Calculated properties

According to LDA, beryllium cadmium telluride (BeCd2Te3) in No. 156 has a volume of 28.8 Å3/atom.

At the PET-OMat-S (machine-learned potential) level, NbTaW2Si2 in Fmm2 shows a volume of 15.4 Å3/atom.

According to r²SCAN, Ta5Mo2 in C2/m has a volume of 17.3 Å3/atom.

At the LDA level, indium telluride (InTe) in No. 164 shows a volume of 33.0 Å3/atom. As measured, InTe (Fm-3m) has a volume of 29.22 Å³/atom (diffraction).

According to SevenNet-0 (machine-learned potential), Ag3 F3 O3 Se1 in No. 146 has a volume of 15.0 Å3/atom.

At the GGA-PBEsol level, TiZrO4 in C2/m (-1.5% uniaxial strain along [001]) shows a volume of 13.2 Å3/atom.

According to r²SCAN+rVV10, Ra2CdO2Cl2 in C2/m has a volume of 25.2 Å3/atom.

At the r²SCAN+rVV10 level, BaAg4Sb3 in P4/mmm shows a volume of 25.5 Å3/atom.

At the r²SCAN+SOC level, potassium tantalum aluminum oxide (K2TaAlO6) in No. 225 shows a volume of 11.9 Å3/atom.

According to SevenNet-0 (machine-learned potential), lead selenide (PbSe2) in No. 205 (-1.2% biaxial strain parallel to (111)) has a volume of 32.2 Å3/atom.

At the r²SCAN level, scandium gallium oxide (ScGaO2) in No. 12 shows a volume of 13.0 Å3/atom.

According to GGA-PBEsol, Hf2Pt3Mn3 in Pmmm has a volume of 15.1 Å3/atom.

At the r²SCAN level, Cd2OSe in Cmc21 shows a volume of 20.3 Å3/atom.

According to r²SCAN, Mn2TaSe4 in P-1 has a volume of 21.2 Å3/atom.

At the HSE level, CaYIr2Ga intermetallic in No. 44 shows a volume of 20.2 Å3/atom.

According to r²SCAN0, strontium magnesium oxide (SrMg2O3) in No. 36 has a volume of 14.1 Å3/atom.

At the r²SCAN level, InGaBiAs in Pmm2 (1 + 1 superlattice) shows a volume of 30.1 Å3/atom.

According to r²SCAN, platinum antimonide (Pt2Sb) in No. 41 has a volume of 18.9 Å3/atom.

According to r²SCAN, tantalum iron boride (TaFe2B4) in No. 71 has a volume of 8.6 Å3/atom.

According to r²SCAN, LaAgAu intermetallic in No. 51 has a volume of 24.6 Å3/atom.

At the r²SCAN+U+rVV10 level, C4H6MnO6 in No. 19 shows a volume of 9.3 Å3/atom. Measurements on it find a volume of 9.54 Å³/atom (173 K, diffraction).

According to r²SCAN, yttrium gold oxide (YAu2O4) in No. 15 has a volume of 12.9 Å3/atom.

At the r²SCAN level, Zr2Pt9Al intermetallic in No. 123 shows a volume of 15.8 Å3/atom.

According to r²SCAN, potassium rhodium nitride (K2RhN2) in No. 164 has a volume of 22.6 Å3/atom.

At the r²SCAN level, NbPd6Al intermetallic in No. 123 shows a volume of 14.9 Å3/atom.

According to r²SCAN, a random mixed crystal of Sr0.1Ca0.9WO4 in No. 88 has a volume of 13.2 Å3/atom.

According to r²SCAN+U, SrTi11O20 in P-1 has a volume of 11.2 Å3/atom.

At the vdW-DF-cx level, copper nickel indium antimonide (Cu2Ni2InSb) in No. 115 (superlattice period 2 + 2) shows a volume of 14.7 Å3/atom.

At the GGA-PBEsol level, Br2 Cl2 Cs2 F2 Ti1 in No. 69 shows a volume of 29.9 Å3/atom.

According to MS1, A-type Y2O3 has a volume of 13.7 Å3/atom. Experiment gives Y2O3 (Ia-3) a volume of 14.81 Å³/atom (diffraction).

At the r²SCAN level, Ca2Cu2In in C2/c shows a volume of 22.3 Å3/atom.

According to r²SCAN, tungsten gallium carbide (W3GaC2) in No. 194 (-0.8% biaxial strain parallel to (0001)) has a volume of 12.3 Å3/atom.